[r2SCAN+rVV10] Al1 Ba2 H7 (space group C2/c, No. 15): largest Brillouin scattering figure of merit n⁷p²/ρv = 293.8 10⁻⁹ m² s/kg, dn_avg/dP = 16.47 10⁻³ per GPa, maximum stress-optic constant C = 7.42 per TPa, highest AO figure of merit for longitudinal acoustic waves = 9.20 10⁻¹⁵ s³/kg
[DFT (LDA)] As1 Mg1 Na1 (space group P4/nmm, No. 129): volume = 21.8 Å³ per atom [experiment: volume 23.18 Å³/atom (diffraction)]